Computed values

| Formula | Space group | Case | Functional | Remark | Result | measured |
|---|---|---|---|---|---|---|
| Fe2P2O7 | - | thin (010)-oriented layer, thickness ~12 Å, Co replacing the outermost Fe atoms | HISS | - | max. atomic spin moment ms 3.561 μ_B | - |
| MnCaSb2 | P4/nmm | +3% (001) biaxial strain, out-of-plane dimension fixed | Hartree-Fock | - | max. atomic spin moment ms 4.729 μ_B | - |
| MnPtSe4 | P-1 | - | MS0 | - | max. atomic spin moment ms 3.226 μ_B | - |
| α-TeO2 | - | substitutional molybdenum on the tellurium site, 25% Mo doping | r2SCAN | doubtful: differences from other cells or methods may come from unequal k-meshes, smearings or other settings | max. atomic spin moment ms 1.186 μ_B | - |
| MnLi2Cl4 | I-42m | (001) biaxial strain, ε = +2.4% | SOGGA | - | max. atomic spin moment ms 4.330 μ_B; E_MCA (positive: easy axis, negative: easy plane) -0.002 meV atom⁻¹; MAE per unit volume (positive for easy-axis anisotropy) -0.011 MJ/m³; orbital magnetic moment of the most magnetic element 0.003 μ_B; energy difference ΔE with respect to the unstrained lattice 0.557 meV atom⁻¹; average in-plane stress (σxx + σyy)/2 (tensile > 0) 0.197 GPa | - |
| Cr2OSBr2 | Pmmn | at 1 GPa | mBEEF | - | max. atomic spin moment ms 3.106 μ_B | - |
| FeLaSrBaO6 | F-43m | - | SCAN0 | not the ground state | max. atomic spin moment ms 3.020 μ_B | - |
| orthorhombic CuGeO3 | Pmma | - | LDA | not the ground state; doubtful: the moment doesn't fit the electron count, so bands are partly filled on this k-mesh | max. atomic spin moment ms 0.173 μ_B | - |
| ReLi2Cl6 | P-31m | - | PBEsol+SOC | not the ground state | max. atomic spin moment ms 2.199 μ_B; largest magnitude of the atomic orbital moment μL 0.079 μ_B | - |
| MoNiO4 | Cmcm | ++−− spin pattern | Hartree-Fock | - | max. atomic spin moment ms 1.869 μ_B; ΔE with respect to the FM-start solution -0.147 meV per Ni atom | MoNiO4 (C2/m): ordered moment 1.45 μB (for Ni, 1.5 K, neutron powder diffraction) |
| RuRb2Cl4Br2 | I4/mmm | (1 0 0) slab, 10.7 Å thick | r2SCAN | - | max. atomic spin moment ms 1.468 μ_B | - |
| Ni4PdMn | F-43m | - | PBEsol | - | max. atomic spin moment ms 3.692 μ_B; isotropic Poisson ratio (VRH) 0.292; isotropic aggregate VP 5.796 km s⁻¹; shear sound speed (polycrystalline) 3.142 km s⁻¹; Debye temperature from elastic constants 459.8 K | - |